Simulation summary

* GdAlO3 perovskite (Pnma): DFT-r2SCAN calculated energy band gap 4.82 eV; vs experiment: optical gap = 7.08 eV (host exciton energy)
* wurtzite SiC, +3% biaxial strain in the (0001) plane, other dimensions held: PBEsol+D3(BJ) calculated energy band gap 2.19 eV; vs experiment: unstrained SiC (2H, P63mc): band gap = 3.3 eV (298 K, indirect, approximate)